First-principles data

Ba2ZnO3 in C2/c, XPS Zn 2p signal, reference: zinc, in space group 194 by r²SCAN → binding energy from the valence band top 1019.77 eV, binding energy shift -2.03 eV, initial state part of the shift -3.78 eV, screening part of the shift 1.75 eV
naphthalene (C10H8), at 1 gigapascals by HSE06+D3(BJ) → computed band gap 3.81 eV [experiment: C10H8 (P21/c) at ambient pressure: band gap = 5.0 eV (lower end of the quoted range of measured gaps)]
Pb3SnS2Se2 in Cmmm, at 6 GPa by LDA (remark: without LO-TO splitting) → highest zone-center phonon 243 cm-1
Sr3VO6 in Cmc21 by HSE06 → computed band gap 2.32 eV
K2BaPu3O12 in P-1 by r²SCAN → electron mass (at 14° from [1−10]) 4.2 m_e, electron mass (at 18° from [01−1]) 16 m_e
perovskite KMgF3 in Pm-3m by a hybrid's calculation of manganese's light (HSE06 ΔSCF on r2SCAN+U's structure, scaled to measurement) → energy of Mn²⁺'s emission 2.073 eV
Hf2Fe3Sn in P63/mmc, (10-10) face, slab thickness = 13.1 Å by PBEsol (remark: doubtful) → magnetic moment 0.73 μB/atom
Mn3Si2 in R-3m by AM05 → volume 12.1 Å³/atom
Sc4ZrPt5 in P4/mmm by r²SCAN → computed band gap with spin-orbit coupling 0.00 eV
La6MgSi2 in Immm by r²SCAN → largest atomic moment 0.14 μB, magnetisation 0.03 T, size of the spin polarisation at Fermi level 3 %
ZrGa3 in I4/mmm by r²SCAN → field gradient Vzz (Zr) -1.27 ×10²¹ V/m², field gradient's asymmetry (Zr) 0.00, quadrupole coupling size (Zr) 5.41 MHz, highest NQR line (Zr) 1.62 MHz
pyrochlore Nd2Ru2O7 by PBEsol+U → strongest infrared line 525 cm-1, strongest infrared line's intensity 5516 km/mol, total infrared intensity 11980 km/mol, highest polar longitudinal frequency 652 cm-1
HfPt2Cu in I4/mmm by SevenNet-0 (machine-learned potential) → lowest optical phonon at the zone centre (negative if imaginary) 87.33 cm⁻¹
K2PaCl4F2 in C2/m by r2SCAN+rVV10 → mean Bader charge (K) 0.89 e, mean Bader charge (Pa) 2.64 e, mean Bader charge (Cl) -0.73 e, mean Bader charge (F) -0.74 e
LaBiO4 in P21/c by r²SCAN → formation energy -2.17 eV/atom
LaIr2Al3 in P6/mmm by r²SCAN → plasma frequency 4.76 eV, rms Fermi velocity 6.56 ×10⁵ m/s, resistivity times mean free path 15.8 ×10⁻¹⁶ Ω m², lowest plasma frequency 3.09 eV, highest plasma frequency 6.99 eV, resistivity times mean free path along best axis 7.89 ×10⁻¹⁶ Ω m²